First-principles data

When pabstite (BaSnSi3O9) is calculated with r2SCAN, the orientation-averaged linear expansion coefficient α(300 K) is 2.6 ppm/°C, the average linear thermal expansion coefficient between 300 and 1000 K is 3.8 ppm/°C, the full-QHA average linear expansion coefficient α at 300 K is 2.6 ppm/°C, the mode-averaged Grüneisen parameter ⟨γ⟩ at T = 300 K is 0.47, the thermal pressure coefficient at 300 K is 0.91 MPa/K and the ΔV_ZP/V_static is 0.58 % of volume.

When hexagonal BN is calculated with r²SCAN+rVV10, the orientation-averaged linear expansion coefficient α(300 K) is 9.3 ppm/°C, the mode-averaged Grüneisen parameter ⟨γ⟩ at T = 300 K is 0.52, the thermal pressure coefficient at 300 K is 0.94 MPa/K, the ΔV_ZP/V_static is 0.79 % of volume, the mean atomic volume V_at (T = 300 K) is 8.96 Å^3/atom and the density ρ at T = 300 K is 2.30 g/cm³. In experiments on BN (P63/mmc), the linear thermal expansion coefficient is 7.5 10⁻⁶/K (hexagonal, ceramic, 297 to 1253 K, hot-pressed, 97% BN, parallel to molding pressure), the volume is 9.04 Å³/atom (diffraction) and the density is 2.27 g/cm³ (h-BN).

When Ga7BN8 (space group Cm) is calculated with r2SCAN, the orientation-averaged linear expansion coefficient α(300 K) is 4.3 ppm/°C, the average linear thermal expansion coefficient between 300 and 1000 K is 6.0 ppm/°C, the full-QHA average linear expansion coefficient α at 300 K is 4.4 ppm/°C, the mode-averaged Grüneisen parameter ⟨γ⟩ at T = 300 K is 1.01, the thermal pressure coefficient at 300 K is 2.6 MPa/K and the ΔV_ZP/V_static is 0.77 % of volume.

When ZrTi2Ni9 (space group R-3m) is calculated with r2SCAN, the orientation-averaged linear expansion coefficient α(300 K) is 10.0 ppm/°C, the average linear thermal expansion coefficient between 300 and 1000 K is 10.7 ppm/°C, the full-QHA average linear expansion coefficient α at 300 K is 10.5 ppm/°C, the electronic component α_e of the coefficient of thermal expansion is 0.1 ppm/°C, the mode-averaged Grüneisen parameter ⟨γ⟩ at T = 300 K is 1.85 and the thermal pressure coefficient at 300 K is 6.0 MPa/K.

We ran r2SCAN on monoclinic Ga2Se3 and found that its orientation-averaged linear expansion coefficient α(300 K) is 10.0 ppm/°C, its average linear thermal expansion coefficient between 300 and 1000 K is 10.5 ppm/°C, its full-QHA average linear expansion coefficient α at 300 K is 10.4 ppm/°C, its mode-averaged Grüneisen parameter ⟨γ⟩ at T = 300 K is 0.66, its thermal pressure coefficient at 300 K is 1.0 MPa/K and its ΔV_ZP/V_static is 0.36 % of volume. Measurements on it find a linear thermal expansion coefficient of 8.9 10⁻⁶/K (monoclinic).

When YCuSb2 (space group P4/nmm) is calculated with r2SCAN, the orientation-averaged linear expansion coefficient α(300 K) is 16.6 ppm/°C, the mode-averaged Grüneisen parameter ⟨γ⟩ at T = 300 K is 2.05, the thermal pressure coefficient at 300 K is 3.6 MPa/K, the ΔV_ZP/V_static is 0.40 % of volume and the mean atomic volume V_at (T = 300 K) is 23.24 Å^3/atom.

We ran r2SCAN on MAX-phase Cr2AlC and found that its orientation-averaged linear expansion coefficient α(300 K) is 9.4 ppm/°C, its average linear thermal expansion coefficient between 300 and 1000 K is 11.1 ppm/°C, its full-QHA average linear expansion coefficient α at 300 K is 9.7 ppm/°C, its electronic component α_e of the coefficient of thermal expansion is 0.1 ppm/°C, its mode-averaged Grüneisen parameter ⟨γ⟩ at T = 300 K is 1.51 and its thermal pressure coefficient at 300 K is 4.4 MPa/K. When it is measured, the linear thermal expansion coefficient is 12.8 10⁻⁶/K (211 MAX phase, polycrystal, dilatometry).

We ran r2SCAN on Cu2SiS3 (space group Cmc21) and found that its orientation-averaged linear expansion coefficient α(300 K) is 11.3 ppm/°C, its average linear thermal expansion coefficient between 300 and 1000 K is 12.4 ppm/°C, its full-QHA average linear expansion coefficient α at 300 K is 11.9 ppm/°C, its mode-averaged Grüneisen parameter ⟨γ⟩ at T = 300 K is 1.40, its thermal pressure coefficient at 300 K is 2.9 MPa/K and its ΔV_ZP/V_static is 0.68 % of volume.

We ran r2SCAN on L12 Cu3Ag (space group Pm-3m) and found that its orientation-averaged linear expansion coefficient α(300 K) is 16.9 ppm/°C, its average linear thermal expansion coefficient between 300 and 1000 K is 17.5 ppm/°C, its full-QHA average linear expansion coefficient α at 300 K is 19.1 ppm/°C, its mode-averaged Grüneisen parameter ⟨γ⟩ at T = 300 K is 2.30, its thermal pressure coefficient at 300 K is 7.1 MPa/K and its ΔV_ZP/V_static is 0.56 % of volume.

We ran r2SCAN on Mg8Rh4B (space group Fd-3m) and found that its orientation-averaged linear expansion coefficient α(300 K) is 11.0 ppm/°C, its average linear thermal expansion coefficient between 300 and 1000 K is 12.0 ppm/°C, its full-QHA average linear expansion coefficient α at 300 K is 11.6 ppm/°C, its electronic component α_e of the coefficient of thermal expansion is 0.1 ppm/°C, its mode-averaged Grüneisen parameter ⟨γ⟩ at T = 300 K is 1.22 and its thermal pressure coefficient at 300 K is 2.7 MPa/K.

When alpha-V2O5 (space group Pmmn) is calculated with r²SCAN+rVV10, the orientation-averaged linear expansion coefficient α(300 K) is 12.6 ppm/°C, the mode-averaged Grüneisen parameter ⟨γ⟩ at T = 300 K is 0.72, the thermal pressure coefficient at 300 K is 1.7 MPa/K, the ΔV_ZP/V_static is 0.49 % of volume, the mean atomic volume V_at (T = 300 K) is 12.49 Å^3/atom and the density ρ at T = 300 K is 3.45 g/cm³. When it is measured, the linear thermal expansion coefficient is 17.2 10⁻⁶/K (303 to 902 K, X-ray powder diffraction), the volume is 12.80 Å³/atom (292 K, diffraction) and the density is 3.35 g/cm³ (298 K).